Computed values

| Formula | Space group | Method | Remark | Result | expt. |
|---|---|---|---|---|---|
| CoAuTe4 | C2/m | r2SCAN+rVV10 | - | mean Bader charge (Co) 0.16 e; mean Bader charge (Au) -0.30 e; mean Bader charge (Te) 0.03 e | - |
| Ni8In2Sb | C2/m | DFT-r2SCAN | - | quadrupole coupling size (Sb) 65.0 MHz; highest NQR line (Sb) 18.9 MHz | - |
| ordered CdTe0.875Se0.125 | F-43m | GW (G₀W₀@r2SCAN) | - | calculated band gap 1.60 eV | - |
| CrTa2O5N | Pmn21 | r2SCAN+U | - | quadrupole coupling size (Ta) 1374 MHz; highest NQR line (Ta) 292 MHz; field gradient Vzz (N) -2.82 ×10²¹ V/m²; field gradient's asymmetry (N) 0.18; quadrupole coupling size (N) 1.39 MHz; highest NQR line (N) 1.11 MHz | - |
| HfCuAuZn | F-43m | DFT-r2SCAN | - | formation energy -0.32 eV per atom | - |
| CrTiNbO6 | P42nm | r2SCAN+U and HSE06 | has imaginary modes | electronic permittivity 5.71; refractive index 2.39; birefringence 0.173; reflectance below the gap 0.168; electronic polarisability 14.1 Å³ per formula unit; highest polar longitudinal frequency 817 cm-1 | - |
| MnFeAl2 | Pmmm | DFT-r2SCAN | - | largest atomic moment 3.30 μB; magnetisation 0.00 T; size of the spin polarisation at Fermi level 0.00 % | MnFeAl2 (alloy, Pm-3m): saturation moment per atom 0.4725 μB (5 K, vibrating sample magnetometry) |
| amorphous Si87Ba13 oxynitride with 55% N | - | r2SCAN+rVV10 | a learned potential made the glass; this method failed its lab check; its conductivities tend to be low | Allen-Feldman thermal conductivity (100 K) 0.359 W/(m K); Allen-Feldman thermal conductivity (150 K) 0.555 W/(m K); Allen-Feldman thermal conductivity (200 K) 0.702 W/(m K); Allen-Feldman thermal conductivity (250 K) 0.812 W/(m K); Allen-Feldman thermal conductivity (400 K) 1.01 W/(m K); Allen-Feldman thermal conductivity (500 K) 1.08 W/(m K) | - |